Computed values

Sb on Ge's site in SrCu2GeS4 [P3221] was studied in HSE, where its donor level (+1/0) above Ev equals 1.26 eV, its donor level (+1/0) below Ec equals 1.12 eV, its acceptor level (0/-1) above Ev equals 1.37 eV and its acceptor level (0/-1) below Ec equals 1.02 eV.
Within GGA-PBEsol, Ca2Rh3Zn [R-3m] (+2% uniaxial strain along [0001], other dimensions held) is found to have an electronic DOS in a window of about ±0.2 eV centered on the Fermi energy of 0.966 states/eV per atom, a strain-induced change in total energy of 3.940 meV per atom and a σ (uniaxial, tension positive) of 3.689 GPa.
Within optB86b-vdW, Y3C [Immm] is found to have a formation energy of -0.22 eV/atom.
Y3InTe6 [Cmc21] was studied in r2SCAN+rVV10, where its energy offset between the first and second valence bands equals 0.21 eV.
YMoN3 [C2/c] was studied in GW (G₀W₀@r2SCAN), where its theoretical E_gap equals 3.09 eV.
MnP-type PdSi [Pnma] (-1% biaxial strain in the (001) plane) was studied in r²SCAN (remark: without LO-TO splitting), where its highest phonon wavenumber at q = 0 (without LO–TO splitting) equals 384 1/cm.
NbIrSi [P21/m] was studied in r²SCAN, where its worst-axis ρ0λ equals 64.2 ×10⁻¹⁶ Ω m².
the (11-20) CdGeTeO6 surface [P312] (7.6 Å film) was studied in GGA-PBEsol, where its surface energy σ equals 1.36 J/m^2.
Within r²SCAN, ScRh2Ge [Cmcm] is found to have an unscreened Drude ħω_p of 3.99 eV, a smallest principal value of unscreened ħω_p of 3.48 eV, a lowest bulk plasmon energy of 12.60 eV, a solar energy absorption of an opaque layer of 49 %, a luminous transmittance T_lum for a 10 nm thin film of 26 % and a width of the hyperbolic frequency range of 0.00 eV.
RuRh3Al4 [P4/mmm] (on the lattice of RuCo3Al4) was studied in HISS, where its theoretical E_gap equals 0.00 eV.
Within r2SCAN+rVV10, Sr3AlP3 [Pnma] (at 600 K) is found to have a 100 × F_cubic/F_harmonic at classical thermal displacements of 26, a four-phonon percentage of the total scattering rate of heat-carrying phonons of 8 and an off-diagonal contribution to lattice thermal conductivity in percent of 16.
UHf2Se6 [C2/m] was studied in r2SCAN+rVV10, where its dNN(Hf–Se) equals 2.65 Å and its dNN(U–Se) equals 2.81 Å.
MgCd2OsO6 [P21/c] was studied in r²SCAN, where its average QTAIM atomic volume of Mg equals 4.6 Å3, its average QTAIM atomic volume of Cd equals 13.6 Å3, its average QTAIM atomic volume of Os equals 9.7 Å3 and its average QTAIM atomic volume of O equals 11.9 Å3.
Within SevenNet-l3i5 (machine-learned potential), TaMo2S5Se [P3m1] (remark: doubtful: it includes the strain energy of another functional's geometry) is found to have a formation energy of -0.88 eV/atom.
the (100) Fr4OCl2 surface [I4/mmm] (11.6 Å film) was studied in HISS, where its E_vac − E_VBM equals 3.13 eV.
V5Sn [Cmmm] was studied in LDA, where its theoretical E_gap equals 0.00 eV.
Hg3Zn5S5Se3 [P3m1] was studied in PET-OMAD-S (machine-learned potential), where its lowest optical-branch frequency at the BZ center (negative for an imaginary mode) equals 16.61 1/cm.
When Li2MoO4 (R-3) is measured, the volume is 13.49 Å³/atom (150 K, diffraction). phenacite-type Li2MoO4 was studied in r²SCAN, where its volume equals 13.4 Å³ per atom.
Ti4VZn [C2/m] was studied in r²SCAN, where its volume equals 16.3 Å³ per atom.
The H(i)–C(N) complex in sinoite (Si2N2O) was studied in PBE0 (remark: C_N–H_i(-2) is lower with its parts further apart), where its pairing energy (positive means attraction) for (C(N)-H(i))[-2] formed from C(N)[-1] + H(i)[-1] equals -0.61 eV.
Within r2SCAN+rVV10 shifted to the HSE06 gap, C12H8CuIN2 [P-1] is found to have an index of refraction at 32° to the a-axis for a wavelength of 589 nm of 1.84, a refractive index (589 nm, 34° from c) of 2.31 and a real part of the refractive index at 589 nm with the electric field 49° off the b axis of 2.35.
Within r²SCAN, ordered In0.2Sc0.8N [I4/m] (+1.5% biaxial strain in the (001) plane) is found to have a unit-cell parameter a of 7.295 Å, a c of 4.493 Å, a mass density of 5.065 g/cm3, a mean nearest-neighbor separation of 2.232 Å, a smallest first-neighbour distance of indium of 2.246 Å and a maximum first-shell bond length around indium of 2.385 Å.
Free holes in LaY3(BO3)4 [R32] was studied in r2SCAN with spin–orbit coupling, where its S (900 K, doping 1e+18 cm⁻³) equals 767 μV/K, its S (900 K, doping 1e+19 cm⁻³) equals 569 μV/K, its S (900 K, doping 1e+20 cm⁻³) equals 373 μV/K and its S (900 K, doping 1e+21 cm⁻³) equals 191 μV/K.
Within r²SCAN, ScAg2Si2 [I4/mmm] is found to have an ε1 at 633 nm of 0.47 and an imaginary part of the dielectric constant at a wavelength of 633 nm of 20.